{"compound": "HfNiIrAl", "space_group": "F-43m", "method": "r2SCAN", "11 component of the elastic stiffness tensor in Voigt notation [GPa]": 258, "12 component of the elastic stiffness tensor in Voigt notation [GPa]": 173, "44 component of the elastic stiffness tensor in Voigt notation [GPa]": 103}
{"compound": "HfPd₁₂Al₃", "space_group": "P4/mmm", "method": "r2SCAN", "average Bader volume of Hf [Å3]": 12.2, "average Bader volume of Pd [Å3]": 16.9, "average Bader volume of Al [Å3]": 7.5}
{"compound": "WRu2Co", "space_group": "Pmm2", "method": "r2SCAN", "mean atomic volume [Å³/atom]": 13.2}
{"compound": "Sc₂WO₆", "space_group": "P321", "method": "r2SCAN", "high-frequency dielectric constant": 4.89, "ε_ionic": 23.0, "refractive index n": 2.21, "double refraction": 0.086, "reflectivity below the band gap": 0.142, "α_e [Å³ per formula unit]": 14.2}
{"compound": "HfTi₃O₈", "space_group": "P1̄", "method": "r2SCAN", "maximum phonon wavenumber [cm^-1]": 841, "frequency of the highest longitudinal optical (LO) mode at the Γ point [cm^-1]": 841, "DOS-weighted average phonon frequency ω_av [cm^-1]": 398, "Debye characteristic temperature from the first moment of the phonon spectrum [K]": 763, "maximum phonon gap [cm^-1]": 0, "vibrational energy at 0 K [meV per atom]": 73.9}
{"compound": "Mg₃Ca", "space_group": "Fm3̄m", "method": "optB88-vdW", "DOS within ~0.2 eV of E_F [states/eV per atom]": 0.604, "⟨v_F⟩ [10⁵ m/s]": 6.214}
{"compound": "BaHo₂NiO₅", "space_group": "Immm", "method": "r2SCAN+U", "average partial charge on barium by Bader partitioning [e]": 1.55, "average partial charge on holmium by Bader partitioning [e]": 2.14, "average partial charge on nickel by Bader partitioning [e]": 1.25, "average partial charge on oxygen by Bader partitioning [e]": -1.41}
{"compound": "PbHfO3", "space_group": "R-3", "method": "PET-OMat-S (machine-learned potential)", "mean atomic volume [Å³/atom]": 18.0, "measured": "PbHfO3 (Pbam): volume = 13.97 Å³/atom (diffraction)"}
{"compound": "Mn₃FeN₄", "space_group": "I4̄2m", "method": "r2SCAN", "average Bader volume of Mn [Å3]": 9.4, "average Bader volume of Fe [Å3]": 9.8, "average Bader volume of N [Å3]": 12.5}
{"compound": "CsDyCdTe₃", "space_group": "Cmcm", "method": "r2SCAN+rVV10", "theoretical density [g/cc]": 5.95, "signed distance to the hull of all other phases (positive above) [meV per atom]": -21, "measured": "density = 5.956 g/cm³ (orthorhombic, calculated from X-ray cell)"}
{"compound": "Y₂PaTc₂", "space_group": "C2/c", "method": "PBEsol", "heat of formation [eV atom⁻¹]": -0.23}
{"compound": "Sr₂Pd", "space_group": "I4/mcm", "system": "(101) face, 10.1 Å thick film", "method": "r2SCAN+SOC", "remark": "doubtful: it includes the strain energy of another functional's geometry", "E_surf [J/m2]": 0.49}
{"compound": "beta-BaZn2As2", "space_group": "I4/mmm", "method": "HSE06 + SOC", "electron effective mass along the lightest direction [m₀]": 0.19, "largest principal electron effective mass [m₀]": 1.2, "electron DOS effective mass [m₀]": 0.34, "N_C (300 K) [per cm³]": 5e+18, "hole effective mass [m₀]": 0.28, "hole effective mass along the lightest direction [m₀]": 0.13}
{"compound": "NiScO₃", "space_group": "Cmcm", "method": "r2SCAN+U", "maximum magnetic moment on an individual atom [μB]": 1.08, "μ_0M_s [T]": 0.00, "magnitude of the spin polarisation of the Fermi-level density of states [%]": 0.00, "lowest energy among non-FM spin configurations, referenced to FM [meV per magnetic atom]": -38}
{"compound": "KNaGdNbO₅", "space_group": "P4/nmm", "system": "(111) face", "method": "the study of adsorption in HSE06 (starting from r2SCAN's structures)", "ΔE_ads(OH) at the HSE06 level [eV]": 1.18}
{"compound": "HfRh₄", "space_group": "I4/m", "method": "r2SCAN", "plasma frequency [eV]": 3.72, "Fermi-surface rms average of v_F [×10⁵ m/s]": 3.31, "product of electrical resistivity ρ and carrier mean free path λ [×10⁻¹⁶ Ω m²]": 12.9, "lowest plasma frequency ω_p [eV]": 3.62, "maximum plasma energy ħω_p [eV]": 3.92, "ρλ along the most favorable axis [×10⁻¹⁶ Ω m²]": 11.5}